First-principles data

Within r2SCAN shifted to the HSE06 gap, BaSrY4Cu2O10 (space group Pmc21) is found to have a refractive index along the a axis at 589 nm of 2.04, a refractive index for 589 nm light polarised parallel to the b-axis of 1.96 and a refractive index n in the crystallographic c direction at λ = 589 nm of 2.05.
Within r²SCAN, Ta2Ni3Ga (space group P63/mmc) is found to have an Im ε_inter at ħω = 0.5 eV of 62, an Im ε_inter at ħω = 0.75 eV of 59, an Im ε_inter at ħω = 1 eV of 50, an Im ε_inter at ħω = 1.25 eV of 43, an Im ε_inter at ħω = 1.5 eV of 32 and an Im ε_inter at ħω = 2 eV of 24.
Within r²SCAN, B4 Cr2 Nb1 (space group Immm) is found to have a reflectance at 450 nm of 46 %, a reflectance at 550 nm of 53 %, a reflectance at 633 nm of 54 % and a reflectance at 650 nm of 55 %.
Cd2 Ru1 Sc2 (space group I4/mmm) was studied in GGA-PBEsol, where its C33 equals 88.37 GPa, its C44 equals 56.50 GPa, its Hill-averaged Poisson ratio equals 0.305, its polycrystalline longitudinal sound velocity equals 4.419 km/s, its shear sound speed (polycrystalline) equals 2.342 km/s and its Debye temperature from elastic wave velocities equals 292.0 K.
Within r²SCAN, B4 Mg1 Ru3 (space group Cmcm) is found to have an electric field gradient (EFG) V_zz at magnesium nuclei of 1.01 ×10²¹ V/m², a (V_xx − V_yy)/V_zz at the Mg site of 0.28, a size of the Mg NMR quadrupolar coupling C_Q of 4.85 MHz and a highest ν_NQR(Mg) of 1.43 MHz.
Within HISS, the (110) surface of Ba4Mg3Ag (space group P4/mmm) (5.9 Å film) is found to have a mean density of states in a window of roughly ±0.2 eV centred on E_F of 0.856 states/eV per atom.
Within HSE, Al1 C1 Fe2 Ru1 (space group P4/mmm) is found to have a magnetic moment of 0.90 Bohr magnetons per atom.
Within r²SCAN, Gd1 O8 Sc1 V2 (space group I-4m2) is found to have a magnetic moment at the Gd site of 6.85 Bohr magnetons.
Within r²SCAN, Ca2 Ru2 Zn1 (space group Immm) is found to have a NN Ru–Ru separation of 2.36 Å, a shortest Ru–Zn distance of 2.59 Å and a shortest Ca–Zn distance of 3.05 Å.
Within r2SCAN+rVV10, As2 Ca1 Mg1 Ra1 (space group Cmc2₁) is found to have a phonon thermal conductivity κ_ph in the direction where it is highest, from the Boltzmann equation with r2SCAN at 300 K of 2.27 W/m·K.
Br6 Cs1 Na1 Sn1 (space group P312) was studied in r2SCAN+rVV10, where its electron effective mass for density of states calculations equals 1.2 m0, its effective density of states in the conduction band at 300 K equals 3.3e+19 cm⁻³, its energy offset of the second conduction band from the first equals 3.35 eV, its effective mass (holes) equals 17 m0, its hole density-of-states effective mass equals 21 m0 and its valence band effective density of states N_v at 300 K equals 2.5e+21 cm⁻³.
Dy1 In1 Pt2 (space group P6₃/mmc) was studied in r²SCAN, where its unscreened intraband plasma energy equals 4.82 eV, its minimum Drude plasma frequency over polarization directions equals 4.27 eV, its lowest plasmon energy equals 12.57 eV, its −ε_1/ε_2 at 633 nm equals 0.29, its solar absorptance of an opaque sample equals 39 % and its daylight transmission at 10 nm thickness equals 34 %.
Ca2 Fe12 P7 (space group Pm) was studied in r²SCAN, where its mean Ca Bader volume equals 11.6 Å^3, its mean Fe Bader volume equals 11.0 Å^3 and its mean P Bader volume equals 16.8 Å^3.
Br4 Pu1 Tl1 (space group C2/m) was studied in r2SCAN+rVV10, where its Tl 6s electron count per atom (filled states) equals 2.0, its occupied Tl 6s band centre relative to the VBM equals -4.13 eV, its Tl 6p electron count per atom (filled states) equals 0.7, its Pu 6d electron count per atom (filled states) equals 1.8, its Pu 5f electron count per atom (filled states) equals 5.3 and its occupied Pu 5f band centre relative to the VBM equals -0.53 eV.
R-3c Al2O3(0001) on Fm-3m Li2O(111) was studied in r2SCAN+rVV10, where its interfacial work of separation equals 1.70 J/m^2, its closest atomic contact across the interface equals 1.80 Å and its interfacial dipole energy equals 1.94 eV.
Within r2SCAN+rVV10, Pd1 Si2 Y1 (061) (space group Cmcm) is found to have a γ_surf of 1.39 J/m^2.
Ga4 Mn3 Ni9 (space group Pm-3m) was studied in r2SCAN + spin-orbit coupling, where its orbital moment μ_L of Mn for spins parallel to the a axis equals 0.011 Bohr magnetons.
Within HSE, Cs2Al2O(PO4)2 (space group P-1) is found to have a calculated band-gap energy of 6.80 eV.
Within HSE, a pair made of Ti substituting for Al and Si substituting for Al in Al1 N1 is found to have an association energy for Fermi energy at the valence band edge (isolated defects minus complex) of -0.55 eV, an association energy for Fermi energy at mid-gap (isolated defects minus complex) of -0.55 eV, an association energy for Fermi energy at the conduction band edge (isolated defects minus complex) of 0.67 eV and an association energy for neutral pair from neutral constituents (isolated defects minus complex) of 1.36 eV.
P-type carriers in orthorhombic ZnGeN₂ (space group Pna2₁) was studied in HSE06 + spin-orbit coupling, where its 300 K Seebeck coefficient when doped to 1e+18 carriers per cubic centimeter equals 562 μV K⁻¹, its 300 K Seebeck coefficient when doped to 1e+19 carriers per cubic centimeter equals 367 μV K⁻¹, its 300 K Seebeck coefficient when doped to 1e+20 carriers per cubic centimeter equals 197 μV K⁻¹ and its 300 K Seebeck coefficient when doped to 1e+21 carriers per cubic centimeter equals 83 μV K⁻¹.
Within r2SCAN+rVV10 with HSE06 band edges, orthorhombic antimony selenide (100)/α-CdP₂(100) is found to have a VBO (Sb₂Se₃ relative to CdP₂) of -0.51 eV and a CBO (Sb₂Se₃ relative to CdP₂) of -1.29 eV.
Ca2PtZn3Ge4 (space group P-4m2) was studied in r²SCAN, where its CIELAB lightness L* equals 76, its CIELAB a* equals 3, its b* value equals -1 and its chroma C* equals 3.
Within optB88-vdW, Reuss's bound, as under hydrostatic pressure, bütschliite K₂Ca(CO₃)₂ is found to have a B_0 of 49 GPa. Measurements on K2Ca(CO3)2 (R-3m) find a bulk modulus of 48.8 GPa (single crystal, 298 K, single-crystal synchrotron XRD in helium to 6 GPa).
HfVB4 (space group Immm) was studied in r²SCAN, where its μ_0M_s equals 0.15 T and its spin polarisation at the Fermi level equals 22 %.
Within r²SCAN, Ir1 Sr3 Zn3 (space group C2/m) is found to have an Ir 5d electron count per atom (filled states) of 8.8, an occupied Ir 5d band centre relative to E_F of -2.01 eV, a Zn 3d electron count per atom (filled states) of 10 and an occupied Zn 3d band centre relative to E_F of -7.27 eV.
Within DFT-LDA, In1 V5 (space group Cmmm) (in the V₅Al lattice) is found to have a mean density of states in a window of roughly ±0.2 eV centred on E_F of 0.847 states/eV per atom.
Within r²SCAN, Sm3(BO3)S3 (space group P-1) (at 600 K) is found to have a median mean free path (MFP) of heat-conducting phonons of 22 nm, a median group velocity of heat-carrying phonons of 2.7 km/s and a κ-weighted median phonon relaxation time of 6.9 ps.
Within r²SCAN, Au1 Ba4 O1 (space group P2₁/m) is found to have a shortest Ba–O distance of 2.49 Å and a shortest Ba–Au distance of 3.31 Å.
F on O's site in ScNbO4 (space group Pnc2) (site 4c at 0.19 0.21 0.29) was studied in r2SCAN with HSE06 band edges (remark: further charges may be stable), where its (+/0) CTL above the VBM equals 4.08 eV and its (+/0) CTL below the CBM equals 0.84 eV.
Within r2SCAN+rVV10, BaEuMgAs2 (space group Cmc21) is found to have a DOS at the Fermi level of 0.11 per eV per atom.
Within r²SCAN, Ba2 La1 O6 Sb1 (space group Pn-3) (remark: has imaginary modes; without LO-TO splitting) is found to have an ω_max(Γ) of 735 cm⁻¹.
Within r2SCAN+U, F4 O1 V2 (space group C2/c) is found to have a cell volume per atom of 11.7 Å³/atom.